lithium metathiogermanate (Li<sub>2</sub>GeS<sub>3</sub>) (No. 9) was studied in r2SCAN+rVV10, where its bulk modulus B equals 38 GPa.
Ag<sub>2</sub>TeSe<sub>2</sub>S (No. 9) was studied in r2SCAN+rVV10, where its bulk modulus B equals 21 GPa.
NdSI (Pca21) was studied in r2SCAN+rVV10, where its bulk modulus B equals 48 GPa.
Bi<sub>2</sub>MgRhO<sub>6</sub> (No. 14) was studied in DFT-r2SCAN, where its bulk modulus B equals 109 GPa.
Within MACE-MPA-0 (machine-learned potential), HfRh<sub>4</sub>Cu<sub>2</sub>Si (No. 123) is found to have a bulk modulus B of 217 GPa.
Within DFT-r2SCAN, LaBiSnO6 (P-31c) is found to have a bulk modulus B of 128 GPa.
Within DFT-PBEsol, HfZrMn<sub>2</sub>Fe<sub>2</sub>P<sub>4</sub> (No. 21) is found to have a bulk modulus B of 222 GPa.
Within BLYP, phenacite (beryllium orthosilicate) is found to have a bulk modulus B of 171 GPa. When it is measured, the bulk modulus is 201 GPa (high-pressure X-ray diffraction).